Formula; Space group; Case; Method; Remark; Magnetization M [Bohr magnetons per atom]; experiment
Na3LiMg4Al2(PO4)6; Cc; -; r2SCAN; -; 0.00; -
AcFe₂O₈Sr₃; Amm2, No. 38; -; r²SCAN+U; -; 0.00; -
CaRu₂Se₅; P-1, No. 2; -; r2SCAN; -; 0.00; -
ClGdO₃Ti; C2/m, No. 12; -; r2SCAN; -; 0.00; -
UCoGa; P-62m; +1.6% biaxial strain in the (0001) plane; PBEsol; -; 0.36; unstrained UCoGa (P-62m): saturation moment per atom = 0.2167 μB (spontaneous magnetization)
GeMnOSe; P2₁/c, No. 14; -; r2SCAN; -; 0.00; -
quaternary Heusler CoCrFeGe; -; +1.6% biaxial strain parallel to (001); SCAN+rVV10; doubtful: the cells may be in different spin or electronic states, so their differences needn't come from the stated change; 0.75; unstrained CoCrFeGe (F-43m): saturation moment per atom = 0.7625 μB (polycrystal, 1.8 K, VSM)
L21 Co₂ScSn; -; -; vdW-DF-C09; -; 0.24; saturation moment per atom = 0.255 μB (at 4.2 or 5 K)
Co₁₆FeGe₇O₃₂; P-43m, No. 215; -; r2SCAN; -; 0.79; -
perovskite BiCu₃Fe₄O₁₂; -; -; r²SCAN+U; -; 0.00; -
santarosaite (copper metaborate); -; -; r²SCANh; -; 0.10; -
YFe2SiP; I4mm; -; r2SCAN; -; 0.00; -
Mn2CrSbO6; P21/c; -; r²SCAN+U; -; 0.00; -
PuGa; I4/mmm; +2.25% uniaxial strain along [110]; PBEsol; -; 2.70; -
Br₅CuRb₃; I422, No. 97; -; r²SCAN+U+rVV10; -; 0.11; -
CaGe₂O₇Pu; C2, No. 5; -; r2SCAN; -; 0.36; -
AuPrSi; P6₃mc, No. 186; -; PBEsol+SOC; -; 0.68; -
Fr2GeO3; C2/m; -; r2SCAN; -; 0.00; -
P₂S₆Ti; Fdd2, No. 43; -; r²SCANh; -; 0.00; -
Au₂Fe; I4/mmm, No. 139; -; r2SCAN; -; 0.00; -
ClEuMoO₄; P-1, No. 2; -; r2SCAN; -; 0.86; -
LaThCo4B4; Cmmm; -; r2SCAN; -; 0.00; -
NbFeRhGa; F-43m; -; r2SCAN; -; 0.00; -
CuTbZn₂; Cmcm, No. 63; -; r2SCAN; 4f moments left out; 0.00; -